Simulation summary

At the DFT-r2SCAN level, Ti3P-type Ta3Si shows an elastic constant (C16) of -4.0 GPa.
At the DFT-r2SCAN level, Mg7Zn2Ga2 (C2/m) shows a density of 3.41 g/cm³.
At the MS2 level, ScLaCuGa (F-43m) shows a density of states within about 0.2 eV of the Fermi level of 0.907 states/eV per atom and a mean Fermi velocity of 2.365 10⁵ m/s.
At the DFT-r2SCAN level, a neutral Ca-on-Pt antisite defect in monoclinic Ca3Pt2Ga9 (C2/m, No. 12) (28-atom host supercell, chemical potentials taken from the elemental phases) shows a defect formation energy of 1.96 eV.
At the PBE0-1/3 level, triclinic AsPO2F6 (P-1, No. 2) (P = 8 GPa) shows a computed smallest direct gap of 9.317 eV.
At the DFT-r2SCAN level, CaLa2YRu (P4/mmm) shows an absorption of a small sphere in water (400 to 700 nm) of 20 μm²/μm³ and an absorption of a small sphere in water (700 to 1350 nm) of 6.4 μm²/μm³.
According to DFT-r2SCAN, La8Ti (I4/mmm) has a field gradient Vzz (Ti) of 0.01 ×10²¹ V/m².
According to DFT-r2SCAN, Ta5Rh (Cmmm) (remark: metallic, and in good metals electrons carry most of the heat) has an electronic thermal conductivity by Wiedemann Franz at 300 K of 42 W/(m K), a bulk over shear modulus of 3.02, a longitudinal sound speed of 4.43 km/s, a transverse sound speed of 2.12 km/s, a mean sound speed of 2.39 km/s, a Debye temperature of 276 K and a minimum lattice thermal conductivity of 0.73 W/(m K).
At the OFR2 level, NbIr (P4/mmm) shows an elastic constant C33 of 471 GPa, an elastic constant C44 of 137 GPa and an elastic constant C66 of 49.3 GPa.
According to r²SCAN+rVV10, hexagonal Sr6AlSb2 (P-62m, No. 189) has a magnetisation of 0.034 T and a spin polarisation at Fermi level of 96 %.
At the MS2 level, LiZrRhSi (F-43m) (remark: doubtful) shows a mean electron mass of 0.86 m_e.
At the DFT-PBEsol level, orthorhombic In4Ga4Al4P11N (Fmm2, No. 42) shows a volume of 20.8 Å³/atom.
According to r²SCAN+SOC, orthorhombic In3AsS2 (Immm, No. 71) has a density of states within about 0.2 eV of the Fermi level of 0.251 states/eV per atom.
At the r²SCAN+rVV10 level, monoclinic TlAsI4 (C2/c, No. 15) shows a volume of 48.0 Å³/atom.
At the DFT-r2SCAN level, MnP (Pnma) shows a volume of 13.1 Å³/atom. Experiment gives it a volume of 12.34 Å³/atom (diffraction).
At the DFT-r2SCAN level, Sc4RhPd2 (Cmmm) shows a states at the Fermi level per eV per atom of its element (Sc 3d) of 0.66, a states at the Fermi level per eV per atom of its element (Rh 4d) of 0.12 and a states at the Fermi level per eV per atom of its element (Pd 4d) of 0.11.